Calculated properties

h-boron nitride, uniaxial strain ε = +1.5% along [1-100] / HSE06 / calculated direct band gap 5.950 eV [expt.: BN (hexagonal (layered), P63/mmc): smallest direct gap 6.42 eV (film, 300 K, photocurrent excitation spectroscopy)]
Ti4SnSe8 [R-3m] / r2SCAN / shear modulus 27.0 GPa / elastic modulus (E) 65.5 GPa / Poisson's ratio (μ) 0.21 / density 4.91 g/cm^3 / bulk modulus B 35.4 GPa / AU 1.3